First-principles data

Q: What does PBEsol+DMFT give for RuPt3 (P4/nmm) (at 2.5 GPa)?
A: The Sommerfeld parameter γ is 14.908 mJ/(mol K²).

Measurements on Be3N2 (Ia-3) find a standard entropy of 34.13 J/(mol K) (cubic, 298 K) and a heat capacity of 64.8 J/(mol K) (powder, 298.15 K, adiabatic calorimetry).
Task: estimate the harmonic phonons in HSE06 (as a correction to r2SCAN's) result for Be3N2 (Ia-3).
Answer: HSE06 ratio of the top to the bottom of the first phonon gap (1 if gapless) 1.03, HSE06 zero-point energy 119.4 meV/atom, S_vib (298 K, HSE06) 31.5 J/(mol K) and heat capacity at 298 K in the harmonic approximation (HSE06) 61.0 J/(mol K)

Q: What does r2SCAN give for La₃CoGa₃ (C2/m)?
A: The E above hull is 71 meV/atom, the cohesive energy (E_coh) is 4.10 eV atom⁻¹, the N(EF) is 0.58 per eV per atom, the unenhanced Sommerfeld coefficient γ is 9.52 mJ/(mol K²) and the D_calc is 6.65 g/cm³.

When ScPdGe (P-62m) is measured, the Sommerfeld coefficient is 6.39 mJ/(mol K²) (from 1 to 5 K, from the heat capacity, on a polycrystal).
Task: estimate the r2SCAN with the coupling to phonons result for ScPdGe (P6̄2m).
Answer: electronic heat capacity coefficient calculated with r2SCAN, after any correction for spin-orbit interaction 7.44 mJ/(mol K²)

Q: What does r2SCAN give for Y₂Fe₃Si₅ (Ibam)?
A: The E above hull is 9 meV/atom, the cohesive energy (E_coh) is 5.11 eV atom⁻¹, the N(EF) is 0.29 per eV per atom, the unenhanced Sommerfeld coefficient γ is 6.9 mJ/(mol K²) and the D_calc is 5.38 g/cm³.

Task: estimate the PBEsol+DMFT result for Gd2CuO4 (I4/mmm) (at 4 GPa).
Answer: Sommerfeld parameter γ 3.332 mJ/(mol K²)

Task: estimate the r2SCAN result for Sr₄In₃Sn (Pmm2).
Answer: E above hull 25 meV/atom, cohesive energy (E_coh) 2.84 eV atom⁻¹, N(EF) 0.32 per eV per atom, unenhanced Sommerfeld coefficient γ 5.92 mJ/(mol K²), D_calc 4.71 g/cm³ and formation enthalpy with spin-orbit coupling -0.636 eV atom⁻¹

Task: estimate the r2SCAN result for Ca₃Ir₂Ge₃ (Cmcm).
Answer: E above hull 25 meV/atom, cohesive energy (E_coh) 4.75 eV atom⁻¹, N(EF) 0.52 per eV per atom, unenhanced Sommerfeld coefficient γ 9.76 mJ/(mol K²), D_calc 7.14 g/cm³ and formation enthalpy with spin-orbit coupling -0.723 eV atom⁻¹

In the lab, CrB2 (P6/mmm) shows a heat capacity of 50.7 J/(mol K) (hexagonal).
Task: estimate the r2SCAN result for AlB2-type CrB₂.
Answer: CV,m at 50 K 1.8 J/(mol K), CV,m at 100 K 12.0 J/(mol K), CV,m at 200 K 32.1 J/(mol K), CV,m at 298 K 46.2 J/(mol K), CV,m at 600 K 64.5 J/(mol K) and CV,m at 1000 K 70.8 J/(mol K)

Q: What does r2SCAN+rVV10 give for amorphous hafnium oxynitride (HfO₀.₈₃₉N₀.₇₇₄) (remark: a learned potential made the glass)?
A: The vibrational entropy at 300 K is 2.51 k_B per atom and the zero-point energy is 67.4 meV/atom.

Task: estimate the r2SCAN result for Eu4N2BrCl (P-6m2).
Answer: E above hull 2 meV/atom, cohesive energy (E_coh) 4.31 eV atom⁻¹, N(EF) 0.64 per eV per atom, unenhanced Sommerfeld coefficient γ 12.08 mJ/(mol K²) and D_calc 7.18 g/cm³

Q: What does r2SCAN give for LaEu₃Al₈ (R3m)?
A: The E above hull is 0.0 meV/atom, the cohesive energy (E_coh) is 3.74 eV atom⁻¹, the N(EF) is 0.52 per eV per atom, the unenhanced Sommerfeld coefficient γ is 14.6 mJ/(mol K²) and the D_calc is 5.14 g/cm³.

Q: What does r2SCAN+rVV10 give for Ba3Au2Bi2 (C2/m)?
A: The E above hull is 78 meV/atom, the cohesive energy (E_coh) is 3.69 eV atom⁻¹, the N(EF) is 0.48 per eV per atom, the unenhanced Sommerfeld coefficient γ is 7.98 mJ/(mol K²), the D_calc is 8.25 g/cm³ and the formation enthalpy with spin-orbit coupling is -0.913 eV atom⁻¹.

Task: estimate the r2SCAN+rVV10 result for a-Se₀.₅₁S₀.₂₆Sb₀.₂₃ (remark: a learned potential made the glass).
Answer: vibrational entropy at 300 K 5.04 k_B per atom and zero-point energy 27.1 meV/atom

Task: estimate the r2SCAN+rVV10 result for AsP2 (C2/m).
Answer: E above hull 123 meV/atom, cohesive energy (E_coh) 3.26 eV atom⁻¹, N(EF) 0.11 per eV per atom, unenhanced Sommerfeld coefficient γ 0.78 mJ/(mol K²) and D_calc 3.28 g/cm³

Task: estimate the r2SCAN result for V₄W₅Mo₄ (C2/m).
Answer: E above hull 29 meV/atom, cohesive energy (E_coh) 6.32 eV atom⁻¹, N(EF) 0.46 per eV per atom, unenhanced Sommerfeld coefficient γ 14.2 mJ/(mol K²), D_calc 12.83 g/cm³ and formation enthalpy with spin-orbit coupling -0.075 eV atom⁻¹

Task: estimate the r2SCAN result for TiCoB (P6̄2m).
Answer: E above hull 17 meV/atom, cohesive energy (E_coh) 5.88 eV atom⁻¹, N(EF) 0.27 per eV per atom, unenhanced Sommerfeld coefficient γ 1.95 mJ/(mol K²) and D_calc 6.44 g/cm³

Q: What does r2SCAN give for NbNi2Al3 (P4/mmm)?
A: The E above hull is 42 meV/atom, the cohesive energy (E_coh) is 5.00 eV atom⁻¹, the N(EF) is 0.37 per eV per atom, the unenhanced Sommerfeld coefficient γ is 5.28 mJ/(mol K²) and the D_calc is 6.05 g/cm³.

Task: estimate the r2SCAN+rVV10 result for Na₃BaYb₂BiSb₂ (Amm2).
Answer: E above hull 56 meV/atom, cohesive energy (E_coh) 2.92 eV atom⁻¹, N(EF) 0.26 per eV per atom, unenhanced Sommerfeld coefficient γ 5.49 mJ/(mol K²), D_calc 6.11 g/cm³ and formation enthalpy with spin-orbit coupling -0.868 eV atom⁻¹

Q: What does r2SCAN give for LiCr2Se4 (P2/m)?
A: The E above hull is 21 meV/atom, the cohesive energy (E_coh) is 3.58 eV atom⁻¹, the N(EF) is 0.35 per eV per atom, the unenhanced Sommerfeld coefficient γ is 5.74 mJ/(mol K²) and the D_calc is 5.00 g/cm³.

Task: estimate the r2SCAN+rVV10 result for a-SiBH (atomic ratio Si:B:H = 10:78:12, 2.146 g/cm3) (remark: a learned potential made the glass).
Answer: vibrational entropy at 300 K 0.989 k_B per atom and zero-point energy 130 meV/atom

Task: estimate the r2SCAN result for TiNbMn₄ (R3m).
Answer: cohesive energy (E_coh) 4.05 eV atom⁻¹, N(EF) 0.85 per eV per atom, unenhanced Sommerfeld coefficient γ 11.94 mJ/(mol K²) and D_calc 7.09 g/cm³

In experiments on SiC (phase not stated), the standard entropy is 16.6 J/(mol K) (298 K).
Q: What does a learned potential, harmonic, on a structure that the potential relaxed and DFT didn't give for 8H-SiC (P63mc)?
A: The upper edge divided by lower edge of the lowest-frequency gap in the phonon spectrum computed with a machine-learning force field (1 without a gap) is 1.17, the ZPE (MLIP) is 113.2 meV/atom and the vibrational entropy at 298 K from a machine-learning potential is 16.0 J/(mol K).

Q: What does r2SCAN give for Ba₂CaMg₉ (R3̄m)?
A: The E above hull is 57 meV/atom, the cohesive energy (E_coh) is 1.84 eV atom⁻¹, the N(EF) is 0.73 per eV per atom, the unenhanced Sommerfeld coefficient γ is 20.6 mJ/(mol K²) and the D_calc is 2.43 g/cm³.

Q: What does r2SCAN+rVV10 give for MnVSe₄ (C2/m)?
A: The E above hull is 6 meV/atom, the cohesive energy (E_coh) is 3.97 eV atom⁻¹, the N(EF) is 0.31 per eV per atom, the unenhanced Sommerfeld coefficient γ is 4.44 mJ/(mol K²) and the D_calc is 5.64 g/cm³.

Task: estimate the r2SCAN result for ordered BaPt₂In₀.₅Ga₁.₅ (P4̄m2).
Answer: E above hull 39 meV/atom, cohesive energy (E_coh) 4.62 eV atom⁻¹, N(EF) 0.48 per eV per atom, unenhanced Sommerfeld coefficient γ 5.70 mJ/(mol K²), D_calc 10.5 g/cm³ and formation enthalpy with spin-orbit coupling -0.818 eV atom⁻¹

Q: What does PBEsol+DMFT give for NiAl3 (C2/m) (-1% uniaxial strain along [100])?
A: The Sommerfeld parameter γ is 4.616 mJ/(mol K²).

Task: estimate the r2SCAN result for MnFe₂Ir (P4/mmm).
Answer: E above hull 51 meV/atom, cohesive energy (E_coh) 5.11 eV atom⁻¹, N(EF) 0.47 per eV per atom, unenhanced Sommerfeld coefficient γ 4.44 mJ/(mol K²), D_calc 11.6 g/cm³ and formation enthalpy with spin-orbit coupling -0.191 eV atom⁻¹

Task: estimate the r2SCAN result for Y₄RuCu₂In (R3̄m).
Answer: E above hull 27 meV/atom, cohesive energy (E_coh) 4.49 eV atom⁻¹, N(EF) 0.49 per eV per atom, unenhanced Sommerfeld coefficient γ 9.12 mJ/(mol K²) and D_calc 6.60 g/cm³

Task: estimate the r2SCAN result for HfFe₄Ni₁₅ (P4/mmm).
Answer: E above hull 25 meV/atom, cohesive energy (E_coh) 4.92 eV atom⁻¹, N(EF) 0.57 per eV per atom, unenhanced Sommerfeld coefficient γ 26.6 mJ/(mol K²), D_calc 9.49 g/cm³ and formation enthalpy with spin-orbit coupling -0.179 eV atom⁻¹

Q: What does r2SCAN give for Y7S (Cmcm)?
A: The E above hull is 99 meV/atom, the cohesive energy (E_coh) is 4.44 eV atom⁻¹, the N(EF) is 0.64 per eV per atom, the unenhanced Sommerfeld coefficient γ is 12.08 mJ/(mol K²) and the D_calc is 4.55 g/cm³.

Q: What does r2SCAN give for BaZnP₂ (I4/mmm)?
A: The E above hull is 165 meV/atom, the cohesive energy (E_coh) is 3.31 eV atom⁻¹, the N(EF) is 0.15 per eV per atom, the unenhanced Sommerfeld coefficient γ is 1.44 mJ/(mol K²) and the D_calc is 4.82 g/cm³.